PBE predicts that BaPt (Fm-3m) has a volume per atom of 33.2 A^3/atom. Experiment gives BaPt (P63/mmc) a volume of 30.01 Å³/atom (293 K, diffraction).
r2SCAN predicts that BaLaPt2Sb2 (P-3m1) has a volume per atom of 27.8 A^3/atom.
r2SCAN+rVV10 predicts that Na2VSe2 (P-3m1) has a volume per atom of 21.6 A^3/atom.
PBE gives Na4Cl3F (Pm-3m) a volume per atom of 21.0 A^3/atom.